{"compound": "Fe₄AlGeO₈", "space_group": "P2₁3, #198", "method": "HSE", "calculated energy gap [eV]": 1.83}
{"compound": "LiHg2GaCl4", "space_group": "Fddd", "method": "r2SCAN+rVV10", "calculated energy gap [eV]": 3.03}
{"compound": "CaPS3", "space_group": "R-3", "system": "+3% uniaxial strain along [1-100]", "method": "HSE06+D3", "calculated energy gap [eV]": 3.82}
{"compound": "LiVF₆", "space_group": "Fm3̄m, #225", "method": "HSE", "calculated energy gap [eV]": 5.03}
{"compound": "KLaSiTe₄", "space_group": "P2₁, #4", "method": "HSE", "calculated energy gap [eV]": 1.96}
{"compound": "A-type praseodymium(III) oxide", "system": "r²SCAN-relaxed geometry", "method": "r2SCANh", "remark": "4f levels left out", "calculated energy gap [eV]": 4.97, "experimental value": "band gap = 3.9 eV (single crystal, optical absorption edge)"}
{"compound": "antifluorite lithium oxide", "system": "(110) in-plane biaxial strain of +2.4%, no out-of-plane cell relaxation", "method": "r2SCANh", "calculated energy gap [eV]": 6.43, "experimental value": "unstrained Li2O (Fm-3m): optical gap = 6.6 eV (optical absorption)"}
{"compound": "Be2PN3", "space_group": "Cmc21", "method": "HSE", "calculated energy gap [eV]": 6.33}
{"compound": "ZnSeF₆", "space_group": "R3̄, #148", "method": "r2SCAN+rVV10", "calculated energy gap [eV]": 4.00}
{"compound": "Sr₂IrN₂", "space_group": "I4/mmm, #139", "method": "HSE", "calculated energy gap [eV]": 0.00}
{"compound": "Sr2CuAg3", "space_group": "Fmmm", "method": "r²SCAN", "calculated energy gap [eV]": 0.00}
{"compound": "Hf₃Al₃C", "space_group": "Fd3̄m, #227", "method": "r²SCAN", "calculated energy gap [eV]": 0.00}
{"compound": "AlB₄As₅", "space_group": "R3m, #160", "method": "r²SCAN", "calculated energy gap [eV]": 0.23}
{"compound": "CsErGeTe₃", "space_group": "P2₁/m, #11", "method": "HSE", "remark": "4f levels left out", "calculated energy gap [eV]": 1.17}
{"compound": "Li5Sc4TiIr4TlSn5", "space_group": "I-4", "method": "r2SCANh", "calculated energy gap [eV]": 1.48}
{"compound": "SnHfS₃Te", "space_group": "P3m1, #156", "method": "LAK", "calculated energy gap [eV]": 0.00}
{"compound": "K₃Bi₂PuS₆", "space_group": "C2/m, #12", "method": "HSE", "calculated energy gap [eV]": 2.72}
{"compound": "ScNb₄Cu", "space_group": "P4/mmm, #123", "method": "HSE", "calculated energy gap [eV]": 0.00}
{"compound": "RbBe₄As₃", "space_group": "P4/mmm, #123", "system": "in the unit cell of KBe₄As₃", "method": "GGA-PBEsol", "calculated energy gap [eV]": 0.34}
{"compound": "SrTiIrO₆", "space_group": "P312, #149", "method": "HSE", "calculated energy gap [eV]": 2.10}
{"compound": "Zn₆GaAl₅", "space_group": "Cmmm, #65", "method": "r²SCAN", "calculated energy gap [eV]": 0.00}
{"compound": "Na₅HgF₈", "space_group": "I4̄, #82", "method": "HSE", "calculated energy gap [eV]": 1.71}
{"compound": "Rb₂CaCd₂S₄", "space_group": "C2/m, #12", "method": "HSE", "calculated energy gap [eV]": 2.83}
{"compound": "Li2CdGeO4", "space_group": "I-42m", "method": "HSEsol", "calculated energy gap [eV]": 3.95}